DFT results

C4H6O3 in P21/c by r²SCAN+rVV10 => shear modulus 8.6 GPa, Young's modulus 21.4 GPa, Poisson ratio 0.25, density 1.58 g/cm³, hydrostatic bulk modulus 13.3 GPa, universal anisotropy index 1.6
Au3Pd2La in Imm2, no. 44 by r2SCAN => permittivity at 633 nm (ε1) 0.62, permittivity at 633 nm (ε2) 27
GaAl3TeSe2S in Pm, no. 6 by PET-MAD-S 1.6+D3(BJ) (machine-learned potential) => shear modulus (Hill average) 19.85 GPa, Young's modulus (Hill average) 49.29 GPa, highest zone-centre vibration of the computed cell 441.7 cm⁻¹, energy of mixing from Ga4TeSe2S and Al4TeSe2S in the Pm structure -15.85 meV/atom, Poisson's ratio (Hill average) 0.242
V4SiSe4S4 in F-43m, no. 216 by r²SCAN+U and PBEsol+U => largest shear thickness coupling k2 0.4 %, largest clamped film e31f 0.16 C/m², largest harvesting figure 0.22 GPa
Pt4Rh2Ta in C2/m, no. 12 by r2SCAN => permittivity at 633 nm (ε1) -13, permittivity at 633 nm (ε2) 32
CuLi3Cl4 in R3m, no. 160, (11-20) slab, 7.6 Å thick film by HSE06 => surface ionization energy 6.22 eV
cubic RbI (100) grown on cubic SiGe (110) by r²SCAN+rVV10 with HSE06 band edges => valence offset (film less substrate) -1.75 eV, conduction offset (film less substrate) 1.85 eV
PtRh2Nb in P4/mmm, no. 123 by r2SCAN => nearest neighbours (Nb–Rh) 2.75 Å, nearest neighbours (Rh–Pt) 2.75 Å
non-crystalline Hf0.58Ge0.3Si0.12O2 by r²SCAN+rVV10 (remark: a learned potential made the glass) => mean Born charge (Ge) 3.63 e, mean Born charge (Hf) 4.78 e, mean Born charge (O) -2.14 e, mean Born charge (Si) 3.58 e
InY3K4S8 in R-3m, no. 166 by r²SCAN+rVV10 shifted to the HSE06 gap => refractive index at long wavelengths 2.20, electronic permittivity 4.83, refractive index at 589 nm 2.33, birefringence at long wavelengths 0.117, birefringence at 589 nm 0.174, onset of direct absorption at 1 per μm 2.48 eV
Au2Cu in Pnma, (010) surface, 8.0 Å film by WC => work function 4.76 eV
Ac3Cu2CmO8 in P4mm, no. 99 by r²SCAN+U => states at Fermi level with spin-orbit coupling 0.32 per eV per atom
BeGeB22As24 in P-42m, temperature: 300 by Boltzmann equation in PET-MAD, on a structure that the potential relaxed and DFT didn't => mean lattice thermal conductivity at 300 K by the Boltzmann equation in a learned potential 238.85 W/(m K), mean lattice thermal conductivity with one isotope of each element at 300 K by the Boltzmann equation in a learned potential 261.35 W/(m K), mean width of the phonons, as a share of their frequency, at 300 K by the Boltzmann equation in a learned potential 0.05 %, share of the lattice thermal conductivity that is tunnelling between modes at 300 K by the Boltzmann equation in a learned potential 0.45 %, share of the heat-carrying phonons' scattering that is by four-phonon collisions at 300 K by the Boltzmann equation in a learned potential 19.1 %, free path beyond which half of the heat is carried at 300 K by the Boltzmann equation in a learned potential 424.2 nm
CsPmS2O8 in P-3, no. 147 by r2SCAN => mean electron effective mass 2.40 electron masses
Gd3Fe5O12 in Ia-3d by r²SCAN+U => net magnetic moment 0.80 μB per atom [measured: saturation moment per atom = 0.8 μB (garnet, 0 K)]
Zr3Sc in Pmm2, no. 25, lattice parameters set to YZr3 values by rMS-RPBEl (remark: doubtful: the average over energy may be far from the value at the Fermi level itself, and can even change the other way) => density of states within about 0.2 eV of the Fermi level 0.967 states/eV per atom, mean Fermi velocity 2.445 10⁵ m/s
AlZnPS in R3m, no. 160 by r²SCANh => calculated band gap 3.08 eV
γ-cuprous iodide in F-43m, no. 216, tellurium dopant on an iodine site by r²SCAN, against HSE06's band edges => defect's acceptor level, above the valence-band top 0.33 eV, defect's deepest level, from the nearer band edge 0.33 eV, peak energy of the acceptor's emission 2.28 eV, defect's classical barrier to capture 22.46 eV
MnTa2P6O21 in P21/c, no. 14 by r²SCAN+U => magnetisation 0.14 T
NaBr·2H2O in P21/c, no. 14, conduction electrons by r²SCAN + spin-orbit coupling => Seebeck coefficient at 300 K (doping 1e+18 per cm³) -385 μV/K, Seebeck coefficient at 300 K (doping 1e+19 per cm³) -196 μV/K, Seebeck coefficient at 300 K (doping 1e+20 per cm³) -60 μV/K
Cu2CaP2 in P-3m1, no. 164 by PET-OMAD-S (machine-learned potential) => volume 16.8 Å³ per atom
Au5Ba7 in C2/m, no. 12 by r2SCAN => plasma frequency 2.03 eV, rms Fermi velocity 3.15 ×10⁵ m/s, resistivity times mean free path 40.4 ×10⁻¹⁶ Ω m², lowest plasma frequency 1.75 eV, highest plasma frequency 2.22 eV, resistivity times mean free path along best axis 33.6 ×10⁻¹⁶ Ω m²
Sn3InMgRb3 in P212121, no. 19 by HSEsol => calculated least direct gap 1.37 eV, calculated band gap with spin-orbit coupling 1.26 eV, density 3.83 g/cm³, energy above competing phases 43 meV/atom
ordered Zr0.5Ti0.5O2 in P1, no. 1 by r2SCAN => shear modulus 79.7 GPa, Young's modulus 210 GPa, Poisson ratio 0.32, density 5.12 g/cm³, hydrostatic bulk modulus 186 GPa, universal anisotropy index 0.67 [measured: Zr0.5Ti0.5O2 (alloy, Pbcn): Young's modulus = 161 GPa (impulse excitation on ceramics of several porosities); Zr0.5Ti0.5O2 (columbite-type (alpha-PbO2), disordered cations, Pbcn): bulk modulus = 144 GPa (ceramic, 300 K, high-pressure x-ray diffraction); Zr0.5Ti0.5O2 (orthorhombic, Pbcn): density = 5.15 g/cm³ (theoretical density from unit cell)]